{"compound": "AsPtRb2", "space_group": "Cmcm", "method": "r2SCAN+rVV10", "calculated band gap [eV]": 0.00}
{"compound": "SbSe2", "space_group": "C2/m", "system": "mobile electrons", "method": "r2SCAN with spin–orbit coupling", "remark": "The undoped crystal's own electrons and holes change the coefficient by 10 μV/K or more up to 10¹⁸ per cm³ at 900 K, and the second set's often at heavier doping and lower temperature too. Those values hang on the gap, and on giving electrons and holes the same relaxation time. r2SCAN usually makes a gap too narrow. HSE06 gives these bands a gap of 1.14 eV", "Seebeck coefficient (1e+18 cm⁻³ doping, 900 K) [μV/K]": -343, "Seebeck coefficient (1e+19 cm⁻³ doping, 900 K) [μV/K]": -417, "Seebeck coefficient (1e+20 cm⁻³ doping, 900 K) [μV/K]": -243, "Seebeck coefficient (1e+21 cm⁻³ doping, 900 K) [μV/K]": -97}
{"compound": "Al2Si2O5(OH)4", "space_group": "Cc", "method": "r2SCAN+rVV10", "average phonon frequency of the Al atoms [cm-1]": 423, "average phonon frequency of the H atoms [cm-1]": 1653, "average phonon frequency of the Si atoms [cm-1]": 607, "average phonon frequency of the O atoms [cm-1]": 522}
{"compound": "SrCrO3", "space_group": "P21/m", "method": "r2SCAN+U", "hydrostatic pressure coefficient of the energy gap [meV/GPa]": 2.5, "calculated dE_g/d ln V [eV]": -0.40, "calculated hydrostatic deformation potential of the lowest direct gap (dE/d ln V) [eV]": -0.40, "slope of ln(magnetic moment) vs. ln(volume)": 0.50, "bulk modulus B [GPa]": 159, "experimental value": "SrCrO3 (perovskite, Pm-3m): bulk modulus = 178 GPa (298 K, high-pressure x-ray diffraction)"}
{"compound": "AgBa2Cu", "space_group": "R3m", "system": "biaxial ε∥ = -3%, (11-20) plane", "method": "DFT (r2SCAN)", "lowest zone-center optical phonon frequency (negative if imaginary) [cm-1]": 43.42}
{"compound": "CaCl4Eu", "space_group": "Cmmm", "method": "hybrid DFT (HSE06)", "calculated smallest direct band-gap energy Eg,dir [eV]": 3.58}
{"compound": "bismuth diselenide", "space_group": "C2/m", "system": "mobile electrons", "method": "r2SCAN with spin–orbit coupling", "remark": "The undoped crystal's own electrons and holes change the coefficient by 10 μV/K or more up to 10¹⁹ per cm³ at 600 K and up to 10¹⁹ at 900 K, and the second set's often at heavier doping and lower temperature too. Those values hang on the gap, and on giving electrons and holes the same relaxation time. r2SCAN usually makes a gap too narrow. HSE06 gives these bands a gap of 0.45 eV", "maximum power factor per unit relaxation time (PF/τ) for Seebeck magnitudes ≥ 100 μV/K at 300 K [×10¹⁰ W/(m K² s)]": 2.7, "maximum power factor per unit relaxation time (PF/τ) for Seebeck magnitudes ≥ 100 μV/K at 600 K [×10¹⁰ W/(m K² s)]": 9.3}
{"compound": "AsSe2Sn3", "space_group": "C2/c", "method": "r2SCAN+rVV10", "barycentre of the filled part of the As 4p band referenced to the Fermi energy [eV]": -3.18, "per-atom electron population of the occupied Se(4p) states": 4.5, "barycentre of the filled part of the Se 4p band referenced to the Fermi energy [eV]": -3.41}
{"compound": "Co2Fe3", "space_group": "C2/m", "system": "biaxial ε∥ = +1.2%, (001) plane", "method": "DFT (PBEsol)", "lowest zone-center optical phonon frequency (negative if imaginary) [cm-1]": 151.0}
{"compound": "Sr4Pd3Ag", "space_group": "Pmm2", "method": "DFT (r2SCAN)", "NN Pd–Ag separation [Å]": 2.79, "Pd–Pd nearest-neighbor distance [Å]": 2.83, "NN Sr–Pd separation [Å]": 3.16, "NN Sr–Ag separation [Å]": 3.25}
{"compound": "AsCaMn2N", "space_group": "Cmcm", "system": "neutral As vacancy (V_As), pure-element reservoirs, 30-atom supercell", "method": "BEEF-vdW", "remark": "doubtful: it includes the strain energy of another functional's geometry", "E_f [eV]": 3.13}
{"compound": "GeSiO4", "space_group": "I41md", "method": "DFT (r2SCAN)", "STH binding energy [eV]": 0.06, "depth of the hole polaron level [eV]": 0.90}
{"compound": "alpha-BiBO", "method": "r2SCANh", "volume per atom [A^3/atom]": 11.3, "experimental value": "volume = 11.13 Å³/atom (diffraction)"}
{"compound": "AgBeF5Sr", "space_group": "Cmcm", "method": "DFT (r2SCAN)", "ΔHf [eV/atom]": -3.16}
{"compound": "SiO2", "space_group": "Cc", "system": "+1.6% biaxial strain in the (010) plane", "method": "DFT (r2SCAN)", "lowest zone-center optical phonon frequency (negative if imaginary) [cm-1]": 35.37, "average ε∞": 2.107, "mean long-wavelength refractive index": 1.452, "experimental value": "unstrained SiO2 (amorphous): electronic permittivity = 2.25; unstrained SiO2 (tridymite, Cc): refractive index = 1.47 (at 589 nm, average over directions)"}
{"compound": "Ca4Co3In16", "space_group": "P4/mmm", "method": "DFT (r2SCAN)", "NN Co–In separation [Å]": 2.52, "In–In nearest-neighbor distance [Å]": 2.88, "NN Ca–In separation [Å]": 3.28}